DFT (r2SCAN) predicts that betaII-Li2ZnSiO4 (T = 600 K) has a lattice thermal conductivity (a) of 8.1 W/(m K), a lattice thermal conductivity (b) of 4.7 W/(m K) and a lattice thermal conductivity (c) of 7.3 W/(m K). DFT-PBE predicts that pyrite-type OsTe2 has a calculated band gap of 0.00 eV. PET-OMat-S (machine-learned potential) gives neutral Hf_V in Hf2VPtN (P4/mmm, no. 123) (30-atom cell, μ_i = μ_i(pure element)) a formation energy of 0.44 eV. DFT (r2SCAN) gives HfMnAuRh (F-43m, no. 216) (keeping the HfMnRuRh lattice) a lowest optical phonon at the zone centre (negative if imaginary) of 113.0 cm⁻¹. DFT (r2SCAN) gives the (011) surface of Na4CrO4 (P-1) an adsorption energy of OH by r2SCAN of -0.73 eV, an adsorption energy of OOH by r2SCAN of 2.30 eV and an adsorption energy of OH less that of OOH by r2SCAN of -3.035 eV. DFT (r2SCAN) gives CaAlB14 (Imma, no. 74) an absorption of a small sphere in water (400 to 700 nm) of 4.2 μm²/μm³ and an absorption of a small sphere in water (700 to 1350 nm) of 9.3 μm²/μm³. DFT (r2SCAN) predicts that Gd2S3-type Y2O3 (Pnma, no. 62) has a volume of 12.8 Å³ per atom. As measured, Y2O3 (Ia-3) has a volume of 14.89 Å³/atom (diffraction). DFT (r2SCAN) predicts that Pd15AlSn4 (P4/mmm, no. 123) has a formation energy of -0.52 eV per atom. hybrid DFT (HSE06) gives NaCa4(BO3)3 (Ama2, no. 40) an electronic permittivity of 2.86, a refractive index of 1.69, a birefringence of 0.042, a reflectance below the gap of 0.066 and an electronic polarisability of 17.6 Å³ per formula unit. DFT (r2SCAN) gives Sc6GeP2Te3 (C2/m, no. 12) a shear modulus of 53.5 GPa, a Young's modulus of 131 GPa, a Poisson ratio of 0.23, a density of 4.87 g/cm³, a hydrostatic bulk modulus of 80.0 GPa and a universal anisotropy index of 0.36. r²SCAN+rVV10 gives NaTlYCl5 (C2/c, no. 15) a field gradient Vzz (Y) of 4.76 ×10²¹ V/m² and a field gradient's asymmetry (Y) of 0.61. revPBE+D3 gives NaAl11O17 (P63/mmc, no. 194) an isotropic shear modulus of 69.0 GPa, an isotropic Young's modulus of 180 GPa, an isotropic Poisson's ratio of 0.304, an elastic constant C11 of 321 GPa, an elastic constant C12 of 124 GPa and an elastic constant C13 of 64.4 GPa. When NaAl11O17 (P63/mmc) is measured, the Young's modulus is 210 GPa (beta alumina, ceramic, nominal composition), the Poisson's ratio is 0.25 (β-Al2O3), the C11 is 351 GPa (beta alumina, single crystal, optical interferometry) and the C12 is 143 GPa (beta alumina, single crystal, inelastic neutron scattering). DFT (r2SCAN) predicts that SrCa3LaYHf8Cu3Te6 (I4/mmm, no. 139) has a magnetic moment of 0.00 μB per atom. DFT (r2SCAN) predicts that KBaLaF6 (P-6) has an electrons per atom (filled shells, K 3p) of 6.0, a band centre from the valence band top (filled shells, K 3p) of -9.37 eV, an electrons per atom (filled shells, Ba 5p) of 5.9, a band centre from the valence band top (filled shells, Ba 5p) of -8.14 eV, an electrons per atom (filled shells, La 5d) of 0.9 and a band centre from the valence band top (filled shells, La 5d) of -1.71 eV. HSE06, of the electrons alone, at long wavelengths gives LiInSi2O6 pyroxene a birefringence of 0.022 and a refractive index of 1.678. r²SCAN+U gives IrV3O9 (C2/c) a distance to the next valence band of 0.07 eV. r²SCAN with spin–orbit coupling predicts that Mg2SiO4 (Fddd, no. 70) has a valence spin splitting of 0.00 meV, a valence spin splitting coefficient α of 0.00 eV Å, a conduction spin splitting of 0.00 meV and a conduction spin splitting coefficient α of 0.00 eV Å. DFT (r2SCAN) gives SrNiPb3 (I4mm, no. 107) a density of 9.349 g/cm³, a mean distance to the nearest neighbour of 2.785 Å, a lattice constant a of 4.946 Å, a lattice constant c of 11.15 Å and a mean distance from the Pb site to its first shell of neighbours of 2.621 Å. DFT (r2SCAN) gives Rh2CuGe (P4/mmm) a mean Bader basin volume (Rh) of 15.2 Å³, a mean Bader basin volume (Cu) of 10.2 Å³ and a mean Bader basin volume (Ge) of 12.0 Å³. DFT (r2SCAN) predicts that the (100) facet of TmAu3 (Pmmn, no. 59) (outermost layer TmAu3, subsurface TmAu3) has a tensile surface stress averaged over directions of 1.8 N/m. r²SCAN+rVV10 gives Li2Se (111) (Fm-3m) covered by Au (111) (Fm-3m) (remark: this method failed a lab check: work of separation) a work of separation of 0.672 J/m². DFT (r2SCAN) gives Ti2NiPt (P4/mmm, no. 123) a sizes of spin moments (with spin-orbit coupling, Ti) of 0.52 μB. DFT (r2SCAN) predicts that SnNb6S8 (P-3, no. 147) has an elastic constant (C11) of 164 GPa, an elastic constant (C12) of 59.5 GPa, an elastic constant (C13) of 65.5 GPa, an elastic constant (C33) of 245 GPa, an elastic constant (C44) of 71.4 GPa and an elastic constant (C14) of 2.4 GPa. DFT (r2SCAN) gives ordered LaZn2Ge1.5Si0.5 (P-4m2, no. 115) an interband ε2 (0.5 eV) of 35, an interband ε2 (0.75 eV) of 39, an interband ε2 (1 eV) of 36, an interband ε2 (1.25 eV) of 27, an interband ε2 (1.5 eV) of 30 and an interband ε2 (2 eV) of 28. r²SCAN+U gives FeTiSbO6 (P42nm, no. 102) (T = 600 K) a lattice thermal conductivity (a) of 6.5 W/(m K), a lattice thermal conductivity (b) of 6.5 W/(m K) and a lattice thermal conductivity (c) of 7.2 W/(m K). TM predicts that Pt5Au3 (R-3m, no. 166) has a formation energy of 0.04 eV per atom. DFT (r2SCAN) gives NbPd9Zn2 (P4/mmm, no. 123) a bulk modulus of 179 GPa. DFT (r2SCAN) gives the (11-21) facet of La3Pd2CuIn3 (P-62m, no. 189) (outermost layer half a layer of CuIn, subsurface 2 Pd and, on the other side, outermost layer half a layer of CuIn, subsurface La) a mean surface energy of 1.02 J/m² and a mean tensile surface stress averaged over directions of 0.9 N/m. r²SCAN+rVV10 gives Y6WO12 (11-20) (R-3) covered by VB (010) (Cmcm) (remark: this method failed a lab check: work of separation) a work of separation of 1.68 J/m². r²SCAN+rVV10 gives AuSn3Se4 (I4/mmm, no. 139) a nearest neighbours (Au–Se) of 2.82 Å and a nearest neighbours (Sn–Se) of 2.89 Å. DFT (r2SCAN) gives HfRhZn11 (C2/m, no. 12) a states at Fermi level with spin-orbit coupling of 0.32 per eV per atom and a cohesive energy with spin-orbit coupling of 2.30 eV/atom. DFT (r2SCAN) predicts that MgPtGe (Pnma, no. 62) has a width of hyperbolic range of 0.00 eV and a mean interband ε2 from 800 to 2500 nm of 40.